Simulation summary

cesium sodium lithium arsenide (CsNaLiAs) (space group P2₁/m) by r²SCAN+rVV10 → average volume per atom 29.5 Å3/atom
Y₂Ag₂SiGe (space group P-6m2), superlattice with 1/1 periodicity by HISS → average volume per atom 21.0 Å3/atom
cobalt(II) selenide (space group I4/m) by GGA-PBEsol → average volume per atom 15.4 Å3/atom [experiment: CoSe (P63/mmc): volume 15.12 Å³/atom (diffraction)]
TlAuSe (space group Pmma) by optB86b-vdW → average volume per atom 27.7 Å3/atom
C₈H₆F₃NO (space group P-1) by r²SCAN+rVV10 → average volume per atom 9.5 Å3/atom [experiment: volume 10.30 Å³/atom (150 K, diffraction)]
RbTaSiS₅ (space group P-1) by r²SCAN+rVV10 → average volume per atom 24.1 Å3/atom
SrAg₂SnS₃Se (space group P1), uniaxial [010] strain of -1.5% by optPBE-vdW → average volume per atom 25.5 Å3/atom
intermetallic K₄Au₄SnPb (space group C2) by PET-MAD-S 1.6 (machine-learned potential) → average volume per atom 30.1 Å3/atom
intermetallic Ti₄MoWAl₆ (space group C2/m) by EAM (force field) → average volume per atom 17.4 Å3/atom
Sr₂C₁₃O₂ (space group P321) by optB88-vdW → average volume per atom 12.3 Å3/atom
potassium calcium neptunium fluoride (K₂CaNpF₈) (space group I-4m2) by r2SCAN meta-GGA → average volume per atom 15.6 Å3/atom
SrSn₄Se₄S (space group Immm) by GGA-PBEsol → average volume per atom 26.6 Å3/atom
scandium magnesium carbide (Sc₃MgC) (space group Pm-3m) by r2SCAN meta-GGA → average volume per atom 19.6 Å3/atom
copper manganese telluride (CuMnTe₄) (space group P2₁/c) by r²SCAN+rVV10 → average volume per atom 25.4 Å3/atom
calcium cobalt tin silicide (Ca₂Co₂SnSi) (space group P4mm), superlattice with 1/1 periodicity by GGA-PBEsol → average volume per atom 19.4 Å3/atom
lanthanum aluminum tungsten oxide (La₈Al₂W₁₄O₅₁) (space group P-3) by r2SCAN meta-GGA → average volume per atom 13.0 Å3/atom